DFT results

Compound & Space group & System & Method & Remark & Result & expt. \\
\hline
NiPd2Be3 & P4/mmm & - & r²SCAN & - & mass per unit volume 8.01 g/cm³; formation energy with respect to competing phases 15 meV per atom; cohesive energy 4.56 eV atom⁻¹; N(EF) 0.28 per eV per atom & - \\
Co2SmGe2 & I4/mmm & (001) facet & RPBE & - & RPBE adsorption energy of C 3.12 eV; RPBE adsorption energy of CH3 0.67 eV; energy of adsorption of C minus that of CH3 using the Hammer–Hansen–Nørskov revised PBE (RPBE) functional 2.46 eV & - \\
TiNi6Al & P4/mmm & - & r²SCAN & - & ΔHf -0.5 eV atom⁻¹ & - \\
AlCo2Si & Fm-3m & - & r²SCAN & - & mass per unit volume 6.65 g/cm³; formation energy with respect to competing phases -3 meV per atom; cohesive energy 4.95 eV atom⁻¹; N(EF) 0.25 per eV per atom & - \\
TaInF6 & R-3 & - & r2SCAN+U & - & ΔHf -3.1 eV atom⁻¹ & - \\
AlAuSe2 & Pmn21 & two-dimensional (2D) nanosheet, 1 layer & PBE+D3(BJ) & - & energy of cleavage 0.4 J/m2 & - \\
MgZnO2 & P4/mmm & -1.5% biaxial strain in the (001) plane & GGA-PBEsol & - & static dielectric constant ε0 16 & - \\
CuInSe2 & R-3m & - & GGA-PBE & - & frequency of the lowest Γ-point optical mode (negative values denote imaginary frequencies) 51.21 cm⁻¹ & - \\
Rb2KMnF6 & I4/mmm & - & r2SCAN+U & - & mass per unit volume 3.61 g/cm³; formation energy with respect to competing phases 9 meV per atom & - \\
TbNaO2 & C2 & - & r²SCAN & - & formation energy with respect to competing phases 15 meV per atom & - \\
rock-salt ScAs & - & +2.4% biaxial strain in the (001) plane & GGA-PBE & - & N(E) within ~0.2 eV of EF 0.136 states/eV per atom; free-carrier plasma energy averaged over all directions 2.906 eV; intraband plasma energy for polarisation parallel to the basal plane 2.843 eV; bare c-axis plasma frequency ωp,c 3.027 eV; direction-averaged resistivity scaling figure of merit (ρ0λ) 41.60 10⁻¹⁶ Ω m²; resistivity–mean free path product in the basal plane 43.21 10⁻¹⁶ Ω m² & - \\
Al4GaN5 & P3m1 & - & r²SCAN & - & dω/dP of the highest-frequency Γ-point mode 4.34 cm⁻¹ per GPa; Grüneisen parameter γ of the highest Γ-point mode 1.05; pressure slope dν/dP of the highest-wavenumber Raman band 4.34 cm⁻¹ per GPa; smallest zone-centre mode Grüneisen parameter γi (ω > 50 cm⁻¹) -0.14; bulk modulus K under hydrostatic loading 208 GPa; frequency of the highest optical mode at q = 0 neglecting LO–TO splitting 860 cm⁻¹ & - \\
cubic Laves phase LuCo2 & Fd-3m & - & a learned potential, at 300 K with vibrations, on a structure that the potential relaxed and DFT didn't & - & mean atomic volume at room temperature from a machine-learned force field with lattice vibrations 14.92 Å³ per atom & volume = 15.06 Å³/atom (diffraction) \\
CaN2 & C2/c & - & r²SCAN & - & ΔHf -0.6 eV atom⁻¹ & - \\
ZnHgPd6 & P4/mmm & - & r²SCAN & - & ΔHf -0.3 eV atom⁻¹ & - \\
AlMgLi4 & Immm & - & anisotropic Eliashberg theory in r2SCAN & - & superconducting transition temperature from anisotropic Eliashberg theory with the r2SCAN functional 0.3 K & - \\
ZrBrCl2 & Cmcm & - & r²SCAN & - & spectral width of the transparent region above the lowest plasmon frequency 2.24 eV; energy width of the hyperbolic regime 1.85 eV; chroma 34; CIE L* 50; redness (a*) 25; colour coordinate b* 23 & - \\
Hg2CdO6S & P-1 & - & r²SCAN & - & mass per unit volume 7.21 g/cm³; formation energy with respect to competing phases -31 meV per atom; cohesive energy 3.31 eV atom⁻¹ & - \\
CaNi2B2N & I4/mmm & - & phonons alone in r2SCAN, at 300 K & - & electron MFP at room temperature from r²SCAN 5.0 nm & - \\
Pt2MnMo & P4/mmm & - & r²SCAN & - & mass per unit volume 15.03 g/cm³; formation energy with respect to competing phases 40 meV per atom; cohesive energy 5.57 eV atom⁻¹; N(EF) 0.38 per eV per atom & - \\
AlBN2 & P3m1 & - & GGA-PBEsol & - & bulk modulus K 253 GPa & - \\
Ruddlesden–Popper V2Sr3O7 & - & - & r2SCAN+U & - & mass per unit volume 5.24 g/cm³; formation energy with respect to competing phases 9 meV per atom & - \\
LiTiIrSn & F-43m & - & r²SCAN & - & ΔHf -0.8 eV atom⁻¹ & - \\
HgMgS2 & I-42d & - & r²SCAN & - & mass per unit volume 4.97 g/cm³; formation energy with respect to competing phases 35 meV per atom; cohesive energy 2.93 eV atom⁻¹ & - \\
InTlSiTe4 & I-4 & - & r2SCAN with spin-orbit coupling & - & r2SCAN+SOC band gap 1.41 eV & - \\
IrK2Br6 & P4/mnc & - & r²SCAN & - & maximum magnetic moment on an individual atom 0.51 μB; magnetisation μ0M 0.00 T; energy by which FM order is favored over the best competing order -20 meV per magnetic atom & - \\
TlMgGaS4 & I-4 & (112) surface & band alignment in G0W0 (on r2SCAN's bands) & - & surface IP (G0W0) 8.17 eV; E_vac − E_CBM (G0W0, most stable face) 5.06 eV & - \\
Ga2Y & P6/mmm & at 1 GPa & GGA-PBE & - & N(E) within ~0.2 eV of EF 0.436 states/eV per atom; mean carrier speed at the Fermi energy 6.218 10⁵ m/s & - \\
HgGeSe2 & Pmn21 & +1.2% biaxial strain in the (001) plane & HSE & - & calculated lowest direct bandgap 1.063 eV & - \\
B2 CuPd & - & - & GGA-PBE & doubtful & N(E) within ~0.2 eV of EF 0.677 states/eV per atom & - \\
Cu2B3S2 & I4/m & - & GGA-PBE & - & mass per unit volume 3.32 g/cm³; formation energy with respect to competing phases 140 meV per atom; cohesive energy 4.62 eV atom⁻¹; N(EF) 0.50 per eV per atom & - \\
Hg2MgSe3 & Imm2 & - & r2SCAN+rVV10 & - & ΔHf -0.6 eV atom⁻¹ & - \\